Simulation summary

| Formula | Space group | Case | Method | Remark | Result | expt. |
|---|---|---|---|---|---|---|
| SrAu2 | Fd-3m, No. 227 | - | MS-PBEl | - | mean atomic volume 22.8 Å^3/atom | SrAu2 (Imma): volume 24.15 Å³/atom (diffraction) |
| AgGaS2 | P-4m2, No. 115 | same cell size and shape as AgGaSe2 | r²SCAN | - | calculated band gap Eg 0.66 eV | unstrained AgGaS2 (phase not stated): band gap 2.7 eV (single crystal, approximate) |
| F-43m BN (100) on top of P-4m2 Ga2AsP (001) [zincblende (100)] | - | - | r2SCAN+rVV10 with HSE06 band edges | - | ΔEv (BN relative to Ga2AsP) -0.875 eV; ΔEc (BN relative to Ga2AsP) 3.16 eV | - |
| Cd5HgSe3Te3 | P3m1, No. 156 | - | PBEsol | - | mean atomic volume 31.2 Å^3/atom | - |
| tiemannite (HgSe) | - | +2% (110) biaxial strain | PBEsol+D3 | - | frequency of the lowest Γ-point optical mode (negative values denote imaginary frequencies) 128.2 cm^-1 | - |
| HfTi2Al | Cmcm, No. 63 | - | r²SCAN | - | ρ × λ (worst axis) 72.2 ×10⁻¹⁶ Ω m² | - |
| Lu3Ga5O12 garnet | - | N on the O site, at the allowed chemical potentials that minimize its formation energy | r2SCAN with HSE06 band edges | - | defect formation energy of the +3 charge state for EF at the valence band edge -1.50 eV; defect formation energy of the +2 charge state for EF at the valence band edge -0.55 eV; defect formation energy of the +1 charge state for EF at the valence band edge 1.10 eV; defect formation energy of the 0 charge state for EF at the valence band edge 2.77 eV; defect formation energy of the -1 charge state for EF at the valence band edge 5.20 eV | - |
| Sr5Ti2N6 | C2/c, No. 15 | S on the N site, 8f site at (0.21, 0.1, 0.43), most favorable growth conditions for the defect | r2SCAN with HSE06 band edges | further charges may be stable | formation energy for EF in the middle of the band gap 1.46 eV | - |
| SnIrS4 | P63/mmc, No. 194 | - | r2SCAN+rVV10 | - | density ρ 5.99 g cm⁻³; ΔE vs. competing phases 265 meV per atom; E_coh 4.16 eV per atom; D(EF) 0.48 per eV per atom | - |
| Ag2SiTe3 | Cmc21, No. 36 | - | r2SCAN+rVV10 | - | number of electrons in occupied 4d states per Ag atom 9.9; VBM-referenced center of mass of the occupied Ag 4d partial DOS -4.03 eV; number of electrons in occupied 3p states per Si atom 2.5; number of electrons in occupied 5s states per Te atom 1.8; VBM-referenced center of mass of the occupied Te 5s partial DOS -11.47 eV; number of electrons in occupied 5p states per Te atom 4.5 | - |
| Zr2RhZn2In6 | P4/mmm, No. 123 | - | r²SCAN | - | Zr-site Vzz -2.49 ×10²¹ V/m²; EFG asymmetry parameter η at the Zr site 0.00; absolute value of the nuclear quadrupole coupling constant of zirconium 10.6 MHz; maximum zirconium nuclear quadrupole resonance (NQR) frequency 3.19 MHz; Rh-site Vzz 2.01 ×10²¹ V/m²; EFG asymmetry parameter η at the Rh site 0.00 | - |
| FeIr3 | Imm2, No. 44 | - | r²SCAN | - | plasma frequency ωp 5.38 eV; Fermi-surface rms average of vF 4.96 ×10⁵ m/s; interconnect figure of merit ρλ 9.03 ×10⁻¹⁶ Ω m²; minimum plasma frequency 3.50 eV; maximum plasma frequency 7.08 eV; resistivity × MFP along the best axis 5.67 ×10⁻¹⁶ Ω m² | - |
| MoIr5 | Cmmm, No. 65 | - | GAM | - | enthalpy of formation -0.17 eV per atom | - |
| Pb2SnZnS4 | Pm, No. 6 | under 2 GPa | r²SCAN | - | directionally averaged hole effective mass (harmonic mean) 0.510 m0 | - |
| ZnTe | P6422, No. 181 | holes | r2SCAN with spin–orbit coupling | The undoped crystal's own electrons and holes change the coefficient by 10 μV/K or more up to 10¹⁸ per cm³ at 900 K, and the second set's often at heavier doping and lower temperature too. Those values hang on the gap, and on giving electrons and holes the same relaxation time. r2SCAN usually makes a gap too narrow. HSE06 gives these bands a gap of 1.28 eV | maximum power factor per unit relaxation time (PF/τ) at 300 K 6.2 ×10¹⁰ W/(m K² s); maximum power factor per unit relaxation time (PF/τ) at 600 K 16 ×10¹⁰ W/(m K² s); maximum power factor per unit relaxation time (PF/τ) at 900 K 26 ×10¹⁰ W/(m K² s) | - |
| α-quartz GeO2 | P3121 | Hf on Ge's site next to Y on Ge's site | r²SCAN | Hf_Ge–Y_Ge(-1) is lower with its parts further apart; Y_Ge can rearrange into a lower defect | binding energy Eb for (Hf_Ge–Y_Ge)′ from Hf_Ge^× + Y_Ge′ (positive = bound) -0.20 eV | - |